DFT results

PET-OMAD-S (machine-learned potential) run on NbTa₂Mo₅ in I4/mmm, No. 139 (remark: without LO-TO splitting) finished: highest phonon wavenumber at q = 0 (without LO–TO splitting) = 254 1/cm
r²SCAN+rVV10 run on Bi₂GeTe₄ in R3̄m, No. 166 (remark: without LO-TO splitting) finished: highest phonon wavenumber at q = 0 (without LO–TO splitting) = 153 1/cm; vs experimental value: highest zone-centre phonon 159.8 cm⁻¹ (single crystal, 4 K, Raman scattering)
r²SCAN+rVV10 run on AlPSe₂S₂ in P222, No. 16 (remark: without LO-TO splitting) finished: highest phonon wavenumber at q = 0 (without LO–TO splitting) = 590 1/cm
HSE06+D3 run on C₇H₄F₂Se in P2₁/m, No. 11, 0.5 GPa (remark: without LO-TO splitting) finished: highest phonon wavenumber at q = 0 (without LO–TO splitting) = 3218 1/cm
PBEsol run on TiNi3 in Fm-3m (remark: without LO-TO splitting) finished: highest phonon wavenumber at q = 0 (without LO–TO splitting) = 250 1/cm
PBEsol run on CaSiAs₂ in I4̄2d, No. 122 (remark: without LO-TO splitting) finished: highest phonon wavenumber at q = 0 (without LO–TO splitting) = 412 1/cm
r²SCAN+rVV10 run on C₁₀H₂₄BrN₂NaO₅ in C2, No. 5 (remark: without LO-TO splitting) finished: highest phonon wavenumber at q = 0 (without LO–TO splitting) = 3459 1/cm
SevenNet-0 (machine-learned potential) run on IrCu₅ in Cmmm, No. 65 (remark: without LO-TO splitting) finished: highest phonon wavenumber at q = 0 (without LO–TO splitting) = 225 1/cm
HSE06 run on Rb2TiCl4Br2 in I4/mmm, +2.4% biaxial strain in the (001) plane (remark: without LO-TO splitting) finished: highest phonon wavenumber at q = 0 (without LO–TO splitting) = 332 1/cm
r2SCAN run on MoPd3 in I4/mmm (remark: without LO-TO splitting) finished: highest phonon wavenumber at q = 0 (without LO–TO splitting) = 222 1/cm
r²SCAN+U run on Cr(BF₄)₂ in C2/c, No. 15 (remark: without LO-TO splitting) finished: highest phonon wavenumber at q = 0 (without LO–TO splitting) = 1222 1/cm
LDA run on AlB2-type VB₂ in P6/mmm, No. 191, -1.5% strain applied along the [0001] axis (remark: without LO-TO splitting) finished: highest phonon wavenumber at q = 0 (without LO–TO splitting) = 950 1/cm